First-principles data

Task: estimate the r2SCAN result for orthorhombic niobium cobalt germanide NbCoGe (Pnma).
Answer: volume 13.9 Å³ per atom

Q: What does r2SCAN give for orthorhombic intermetallic Mg2Zn3Al (Fmmm)?
A: The volume is 17.0 Å³ per atom.

Task: estimate the PBEsol result for tetragonal intermetallic Hf8Ta (I4/mmm).
Answer: volume 21.0 Å³ per atom

Task: estimate the r2SCAN+rVV10 result for monoclinic barium palladium antimonide Ba3Pd2Sb4 (C2/m).
Answer: volume 30.2 Å³ per atom

Task: estimate the PET-OMat-S (machine-learned potential) result for hexagonal intermetallic CrIr2 (P-62m).
Answer: volume 13.6 Å³ per atom

Q: What does r2SCAN give for Sb2O(SO4)2 (P41212)?
A: The volume is 14.8 Å³ per atom.
As measured, Sb2O(SO4)2 (P41212) has a volume of 14.23 Å³/atom (diffraction).

Q: What does r2SCAN+rVV10 give for monoclinic calcium magnesium phosphide Ca3MgP (P21/m)?
A: The volume is 30.1 Å³ per atom.

Q: What does r2SCAN give for tetragonal intermetallic Sr2Ag2Sn (P4/mbm)?
A: The volume is 28.4 Å³ per atom.

Q: What does r2SCAN+D3(BJ) give for rhombohedral C4H6N4O4 (R-3) (at 4 gigapascals)?
A: The volume is 7.9 Å³ per atom.
Measurements on C4H6N4O4 (R-3) at ambient pressure find a volume of 9.41 Å³/atom (293 K, diffraction).

Task: estimate the r2SCAN result for orthorhombic Hf3PN (Cmcm).
Answer: volume 15.3 Å³ per atom

Task: estimate the r2SCAN+rVV10 result for Rb3LaTm2S6 (C2/m).
Answer: volume 27.5 Å³ per atom

Q: What does r2SCAN+rVV10 give for monoclinic tin molybdenum oxide Sn3MoO6 (C2/c)?
A: The volume is 16.2 Å³ per atom.